crystal	symmetry	system	functional	remark	result	experiment
Y2CoAl8	P4/mmm	-	DFT (r2SCAN)	-	volume 17.8 Å³/atom	-
La$_{2}$Se$_{5}$SnZn	Cmc2$_{1}$, orthorhombic	-	r2SCAN+rVV10 shifted to the HSE06 gap	-	computed onset above band gap 0.60 eV; onset of direct absorption at 10 per μm 2.29 eV; direct absorption at 589 nm 5.2 per μm; efficiency of an ideal solar cell 0.5 μm thick by direct absorption 16.3 %	-
Au$_{2}$Ga$_{2}$In	P6$_{3}$/mmc, hexagonal	-	DFT (r2SCAN)	-	rms displacement along one axis at 0 K (Au) 0.036 Å; rms displacement along one axis at 0 K (In) 0.041 Å; rms displacement along one axis at 0 K (Ga) 0.046 Å	-
L12 FePt$_{3}$	-	+1.6% uniaxial strain along [111]	DFT (PBEsol)	not the ground state	volume 14.4 Å³/atom	unstrained FePt3 (Pm-3m): volume = 14.42 Å³/atom (diffraction)
GaV$_{5}$	Cmmm, orthorhombic	-	PET-MAD-S 1.6 (machine-learned potential)	-	lowest optical phonon at the zone centre (negative if imaginary) 127.7 cm⁻¹	-
CoHf$_{2}$Ni$_{6}$	C2/m, monoclinic	(001) surface plane, 5.9 Å film	r2SCAN+rVV10	-	net moment 0.24 μB/atom	-
TiTaAl	Pnma	-	DFT (r2SCAN)	-	reflectance (450 nm) 52 %; reflectance (550 nm) 56 %; reflectance (633 nm) 55 %; reflectance (650 nm) 55 %	-
BeGeN$_{2}$	Pna2$_{1}$, orthorhombic	-	DFT (r2SCAN)	-	electrons per atom (filled shells, Ge 4s) 0.9; band centre from the valence band top (filled shells, Ge 4s) -9.11 eV; electrons per atom (filled shells, Ge 4p) 1.2; band centre from the valence band top (filled shells, Ge 4p) -4.06 eV; electrons per atom (filled shells, N 2p) 4.3; band centre from the valence band top (filled shells, N 2p) -3.11 eV	-
Cl$_{4}$F$_{2}$PtRb$_{2}$	I4/mmm, tetragonal	-	r2SCAN+rVV10	-	field gradient Vzz (Rb) -1.63 ×10²¹ V/m²; field gradient's asymmetry (Rb) 0.00; quadrupole coupling size (Rb) 5.26 MHz; highest NQR line (Rb) 2.63 MHz; field gradient Vzz (Cl) 25.8 ×10²¹ V/m²; field gradient's asymmetry (Cl) 0.07	-
N$_{2}$Sc$_{3}$	R-3m, rhombohedral	-	HISS	-	volume 14.1 Å³/atom	-
Mg2In6Sn	P-1	-	DFT (r2SCAN)	-	nearest neighbours (Mg–Sn) 3.03 Å; nearest neighbours (In–In) 3.05 Å	-
AlAu$_{3}$Ga$_{4}$Sr$_{2}$	P-4m2, tetragonal	-	DFT (r2SCAN)	-	energy of formation -0.61 eV/atom	-